DFT results

KS$_3$Br (No. 160)
functional: r2SCAN meta-GGA
hole effective mass m$_h$* harmonically averaged over directions: 2.973 m_0

Ru-Ir-Ag-Cu compound RuIrAgCu (No. 156)
functional: PET-MAD-S 1.6 (machine-learned potential)
lowest Γ-point phonon frequency excluding acoustic modes (imaginary reported as negative): 57.61 1/cm

CdBe3Te4 (I-42m)
functional: DFT (PBE)
D$_{calc}$: 5.26 g/cc
ΔE vs. competing phases: 43 meV atom⁻¹
cohesive energy E$_c$: 3.04 eV/atom

strontium lanthanum platinum silicide SrLaPt$_2$Si$_2$ (No. 44)
functional: r2SCAN meta-GGA
D$_{calc}$: 8.31 g/cc
cohesive energy E$_c$: 5.51 eV/atom
density of states at the Fermi level: 0.563 per eV per atom

ordered Mg$_{0.5}$Cd$_{0.5}$S (No. 166), under uniaxial strain of -2.4% in the [11-20] direction
functional: PBE+SOC
hole effective mass m$_h$* harmonically averaged over directions: 0.722 m_0

cesium tin oxide Cs$_2$Sn$_2$O$_3$ (No. 199)
functional: DFT (PBE)
formation enthalpy: -1.41 eV/atom

ordered GaSe$_{0.75}$S$_{0.25}$ (No. 156), under uniaxial strain of +2% in the [1-100] direction
functional: PBEsol+D3(BJ)
average electron effective mass: 0.11 m_0

zinc-blende AlP (F-43m), Mg substituting for Al, 1 in 16
functional: PW91
remark: doubtful: it includes the strain energy of another functional's geometry
ΔE$_{sub}$: 1.33 eV

magnesium iron fluoride MgFeF$_6$ (No. 2), element: Li
functional: r2SCAN+U
average binding energy of interstitial Li: 6.39 eV/atom
average open-circuit voltage (OCV) for Li insertion: 6.39 V
volume expansion upon Li insertion: 5.0 %
ΔE vs. competing phases (Li-filled host): 30 meV atom⁻¹
average Li intercalation voltage: 6.39 V

magnesium beryllium nitride MgBe$_2$N$_2$ (No. 164), pressure: 4.5 GPa
functional: DFT (PBEsol)
remark: without LO-TO splitting
top zone-centre optical mode: 810 1/cm

potassium silver gold selenide KAgAu$_2$Se$_2$ (No. 152)
functional: HSE06 hybrid DFT
calculated band gap: 2.47 eV

CaH (P4/nmm)
functional: vdW-DF3-opt2
average volume per atom: 20.3 Å3/atom

thallium gallium fluoride TlGaF$_6$ (No. 149), (0001) surface plane
functional: band alignment in G0W0 (on r2SCAN's bands)
surface quasiparticle ionisation energy (IE) from G_0W_0: 11.60 eV
surface one-shot GW electron affinity at the most stable facet: 5.67 eV

BaSiO2Cl2 (P63/mmc), compare: mixture
functional: BEEF-vdW
remark: relaxed again to a c axis 7% longer than its try's
DFT formation energy E$_{form}$ (BEEF-vdW): -2.756 eV/atom
formation energy uncertainty from the BEEF-vdW ensemble: 0.204 eV/atom
spread of ΔE = E − E(competing-phase mixture): 15 meV atom⁻¹
share of ensemble functionals that energetically favor it over the mixture of competing phases: 1 %

Tl2PbO2 (R-3m)
functional: optB86b-vdW
formation enthalpy: -0.80 eV/atom

Mg2Ga2Se5 (P-3m1)
functional: r2SCAN+rVV10
D$_{calc}$: 4.64 g/cc
ΔE vs. competing phases: 8 meV atom⁻¹
cohesive energy E$_c$: 3.62 eV/atom

Ag$_3$BO$_3$ (No. 155)
functional: r2SCAN+rVV10
D$_{calc}$: 6.97 g/cc
ΔE vs. competing phases: 62 meV atom⁻¹
cohesive energy E$_c$: 4.46 eV/atom
density of states at the Fermi level: 0.17 per eV per atom

ClO3F (R3m)
functional: BSE on r2SCAN
linear dichroism at the O 1s absorption edge: 4.149 Mb
energy of the first O K-edge peak below the conduction band minimum (BSE): 5.8 eV

calcite-type CdCO$_3$
functional: PBE0@PBE
calculated band gap: 5.47 eV

B3 BeS, pressure: 3 GPa
functional: PBE+D4
calculated minimum direct band gap: 5.647 eV

potassium thallium fluoride KTl$_3$F$_6$ (No. 148)
functional: HSE06 hybrid DFT
calculated smallest direct gap: 4.71 eV
D$_{calc}$: 6.28 g/cc
ΔE vs. competing phases: -16 meV atom⁻¹

rhombohedral CrBr$_3$
functional: r2SCAN+rVV10
average volume per atom: 26.5 Å3/atom
measured: volume = 25.74 Å³/atom (diffraction)

lithium fluoride LiF, (111) in-plane biaxial strain of +0.5%
functional: SCAN
remark: doubtful
hole effective mass m$_h$* harmonically averaged over directions: 2.345 m_0

BN (No. 42), (010) in-plane biaxial strain of -1.5%
functional: mBJ
calculated band gap: 5.14 eV
measured: unstrained BN (h-BN, P63/mmc): band gap = 5.9 eV (approximate)